First-principles data

Calculations on Mn2O3 (space group Pbca) with PBE yield a spin moment per Mn atom of 3.16 Bohr magnetons. As measured, it has an ordered moment of 4.2 μB (for Mn, 2 K, neutron powder diffraction).
With revPBE, we obtain for barium manganese arsenide (space group I4/mmm) a spin moment per Mn atom of 3.54 Bohr magnetons. Experimentally, it has an ordered moment of 3.9 μB (ThCr2Si2 type, for Mn).
With rVV10, we obtain for Mn3 O8 Ta2 (space group I4_1/a) a spin moment per Mn atom of 4.06 Bohr magnetons.